Ga4BiAs3 (space group No. 215) was studied in r²SCAN+rVV10, where its volume equals 24.6 Å³ per atom. SrLaZn2Si2 (space group No. 164) (under biaxial strain of +2.25% in the (0001) plane) was studied in r2SCAN meta-GGA, where its volume equals 23.9 Å³ per atom. Within r²SCAN+U, K3LiNiO4 (space group C2/c) is found to have a volume of 15.2 Å³ per atom. TaWGeSi3 (space group No. 99) was studied in HSE06 hybrid DFT, where its volume equals 14.3 Å³ per atom. Within r2SCAN meta-GGA, Zr3Ni4 (space group No. 148) is found to have a volume of 15.4 Å³ per atom. Within DFT (PBEsol), Al3AuO6 (space group P-1) is found to have a volume of 10.1 Å³ per atom. Mn2VO5 (space group C2/c) was studied in r²SCAN+U, where its volume equals 12.3 Å³ per atom. Within r2SCAN meta-GGA, Cr2GeC MAX phase is found to have a volume of 11.9 Å³ per atom. Pd2Cu13 (space group No. 2) was studied in r2SCAN meta-GGA, where its volume equals 12.0 Å³ per atom. Within r2SCAN meta-GGA, Na2CuSe2 (space group No. 36) is found to have a volume of 22.2 Å³ per atom. Within r2SCAN meta-GGA, B9C2N9 (space group No. 160) is found to have a volume of 5.9 Å³ per atom. Within r²SCAN+rVV10, C10H7N5O2 (space group No. 9) is found to have a volume of 10.1 Å³ per atom. Experiment gives it a volume of 10.81 Å³/atom (293 K, diffraction).